Calculated properties

Sc8Ge3SiTe4 [No. 166]; DFT-HSE06; calculated band gap: 0.00 eV
Zn3V [No. 225]; DFT-r2SCAN; calculated band gap: 0.00 eV
C22H18Cl4O4 [No. 12]; DFT-HSE06; calculated band gap: 0.72 eV
γ-P3N5 [Imm2]; DFT-HSE06; calculated band gap: 4.13 eV [experiment: P3N5 (amorphous): optical gap 5.1 eV (film, approximate value)]
ULi2NaS4 [No. 119]; DFT-HSE06; calculated band gap: 2.26 eV
ZrPuBa2O6 [No. 225]; DFT-HSE06; calculated band gap: 3.74 eV
C4H10N2O4 [No. 56], (010)-plane biaxial strain: +2%, cell clamped out of plane; HSE06+D3(BJ); calculated band gap: 7.00 eV
MnOF [P41212]; DFT-HSE06; calculated band gap: 2.13 eV
AlCo3Hf2 [No. 194], (10-10) slab, 4.3-Å-thick slab; DFT-HSE06; calculated band gap: 0.00 eV
NiPtIr4 [No. 6]; HSEsol; calculated band gap: 0.00 eV
PaY2K3S6 [No. 12]; DFT-HSE06; calculated band gap: 0.00 eV
Rb2TeO2F4 [No. 12]; HISS; calculated band gap: 6.24 eV
Hf4AsSnN2 [No. 187], lattice parameters set to Hf4AuSnN2 values; OFR2; calculated band gap: 0.00 eV
V4Mn2O9 [No. 15]; r²SCAN+U; calculated band gap: 0.00 eV
PuTh2Ba3N6 [No. 12]; DFT-HSE06; calculated band gap: 0.77 eV
huntite (CaMg3C4O12); GW (G0W0@r²SCAN); calculated band gap: 9.04 eV
PdGe2Te4 [No. 166]; r²SCAN+rVV10; calculated band gap: 0.00 eV
C10H14B2Cl4N2O4Pt [No. 2]; r²SCAN+rVV10; calculated band gap: 2.43 eV
GaZr4Si [No. 97], at 1.5 GPa; HSE12; calculated band gap: 0.00 eV
C11H16N2O5S [P-1]; DFT-HSE06; calculated band gap: 3.03 eV
PuRhSrO6 [No. 163]; DFT-HSE06; calculated band gap: 1.81 eV
ZnNi2GeO5 [C2/m]; r²SCAN+U; calculated band gap: 2.33 eV
ZnMgO2 [No. 160], ε_biax = +3.6% in the (10-10) plane; r²SCAN0; calculated band gap: 4.18 eV [experiment: ZnMgO2 (alloy, P63mc): band gap 4.5 eV (film)]
AlCuO2 [No. 33]; B1WC; calculated band gap: 2.00 eV
SnNbS2Se2 [No. 12], strained +3% in shear between [010] and [001]; r²SCAN+D3(BJ); calculated band gap: 0.00 eV
Rb2LiCu3F12 [R-3m]; DFT-HSE06; calculated band gap: 2.99 eV
MoNbCa2O6 [No. 14]; DFT-HSE06; calculated band gap: 1.84 eV
NbCa3O5 [No. 2]; DFT-r2SCAN; calculated band gap: 0.62 eV
SrBa3H4N4 [No. 44]; DFT-r2SCAN; calculated band gap: 1.50 eV
GdCeCl3 [No. 12]; DFT-HSE06; calculated band gap: 1.02 eV
rhodonite (MnSiO3); DFT-HSE06; calculated band gap: 4.27 eV
Cr3MnTl3Se8 [No. 166]; DFT-HSE06; calculated band gap: 0.00 eV